Simulation summary

Al3 Ga4 P7 (R3m, No. 160) was studied in PBEsol, where its lowest optical phonon frequency at Γ (imaginary shown as negative) equals 46.98 cm-1, its average high-frequency dielectric constant equals 9.582, its lattice thermal conductivity at 300 K, averaged over x, y and z equals 45.33 W m⁻¹ K⁻¹, its lattice thermal conductivity perpendicular to the c axis at 300 K equals 52.83 W m⁻¹ K⁻¹, its c-axis component of the lattice thermal conductivity tensor at 300 K equals 30.32 W m⁻¹ K⁻¹ and its average κ<sub>L</sub> at 300 K (isotopically pure) equals 47.18 W m⁻¹ K⁻¹.
Within r²SCAN, eta-Ta<sub>2</sub>N<sub>3</sub> is found to have a CIE L* of 66, a CIELAB a* of 1, a CIE 1976 b* coordinate of -3 and a CIELAB chroma C* of 3.
Cr2 Mo1 V8 (C2/m, No. 12) was studied in r²SCAN, where its volume dependence of the magnetic moment, ∂ln m/∂ln V equals 12.2 and its K equals 155 GPa.
The (100) surface plane of Ga2 La3 Ni4 (C2/m, No. 12) (outermost layer half a layer of La, subsurface Ni) was studied in r²SCAN, where its γ<sub>surf</sub> equals 1.1 J/m2.
Within r²SCAN, Cu3AsS4 (P-43m) is found to have a formation energy from the elements of 0.0 eV/atom. Measurements on Cu3AsS4 (Pmn21) find a formation enthalpy of -0.2231 eV/atom (powder, 298 K, EMF).
Within r²SCAN with HSE06 band edges, antisite N on the Si sublattice in N10 Si7 Sr1 (Pc, No. 7) (Wyckoff 2a (0.65, 0.38, 0.28), at the chemical potential limit that most favors the defect) (remark: further charges may be stable) is found to have a formation energy with the Fermi level at midgap of 8.67 eV.
Within HSE06, C<sub>9</sub>H<sub>5</sub>N<sub>3</sub>S (P-1, No. 2) is found to have a calculated bandgap of 3.2 eV.
B4 Cr1 Ti1 (P6/mmm, No. 191) was studied in r²SCAN, where its formation energy from the elements equals -0.7 eV/atom.